{"formula": "FeTc2Sb", "sg": "Fm-3m, No. 225", "xc": "PBE", "largest atomic moment [μB]": 2.75, "magnetisation [T]": 0.00, "size of the spin polarisation at Fermi level [%]": 0.0, "lead of parallel spins over the best other order [meV per magnetic atom]": -21}
{"formula": "Ga6Fe6Gd", "sg": "Immm, No. 71", "xc": "r2SCAN", "largest atomic moment [μB]": 7.20, "magnetisation [T]": 0.38, "size of the spin polarisation at Fermi level [%]": 45, "lead of parallel spins over the best other order [meV per magnetic atom]": -32, "experiment": "Gd0.076923Fe0.461538Ga0.461538 (alloy, Immm): saturation moment per atom = 0.34 μB (5 K, SQUID)"}
{"formula": "RbVCl3", "sg": "P63/mmc", "xc": "PBE+U", "largest atomic moment [μB]": 2.46, "magnetisation [T]": 0.00, "lead of parallel spins over the best other order [meV per magnetic atom]": -88, "experiment": "ordered moment = 2.3 μB (for V, extrapolated to 0 K)"}
{"formula": "Rh2TcMo", "sg": "P4/mmm, No. 123", "xc": "r2SCAN", "largest atomic moment [μB]": 0.53, "magnetisation [T]": 0.09, "size of the spin polarisation at Fermi level [%]": 0.0, "lead of parallel spins over the best other order [meV per magnetic atom]": 5}
{"formula": "TiFeN2", "sg": "P6_3/mmc, No. 194", "xc": "r2SCAN", "largest atomic moment [μB]": 3.46, "magnetisation [T]": 0.00, "lead of parallel spins over the best other order [meV per magnetic atom]": -61}
{"formula": "Cr2CsF6", "sg": "Imma, No. 74", "xc": "r2SCAN", "largest atomic moment [μB]": 2.90, "magnetisation [T]": 0.57, "size of the spin polarisation at Fermi level [%]": 100}
{"formula": "RhCr2S4", "sg": "Fd-3m, No. 227", "xc": "r2SCAN", "largest atomic moment [μB]": 2.58, "magnetisation [T]": 0.33, "size of the spin polarisation at Fermi level [%]": 43}
{"formula": "Fe2Na2SeS3", "sg": "P2_1, No. 4", "xc": "r2SCAN", "largest atomic moment [μB]": 3.42, "magnetisation [T]": 0.00, "lead of parallel spins over the best other order [meV per magnetic atom]": -495}
{"formula": "MnCuO2", "sg": "P4_2/mmc, No. 131", "xc": "r2SCAN+U", "largest atomic moment [μB]": 3.90, "magnetisation [T]": 0.97, "lead of parallel spins over the best other order [meV per magnetic atom]": 89, "experiment": "MnCuO2 (triclinic low-temperature crednerite (C-1 setting), P-1): ordered moment = 3.03 μB (for Mn, 4 K, neutron powder diffraction)"}
{"formula": "niobium(III) iodide", "sg": "P6_3/mcm, No. 193", "xc": "r2SCAN+rVV10", "largest atomic moment [μB]": 1.24, "magnetisation [T]": 0.13, "size of the spin polarisation at Fermi level [%]": 75, "lead of parallel spins over the best other order [meV per magnetic atom]": 16}
{"formula": "MoNbSr2O6", "sg": "P4/mmm, No. 123", "xc": "r2SCAN", "largest atomic moment [μB]": 1.03, "magnetisation [T]": 0.00, "size of the spin polarisation at Fermi level [%]": 0.0, "lead of parallel spins over the best other order [meV per magnetic atom]": -282.3}
{"formula": "MnNi3CuIn", "sg": "R3m", "xc": "r2SCAN", "largest atomic moment [μB]": 4.02, "magnetisation [T]": 0.76, "size of the spin polarisation at Fermi level [%]": 35, "lead of parallel spins over the best other order [meV per magnetic atom]": 92}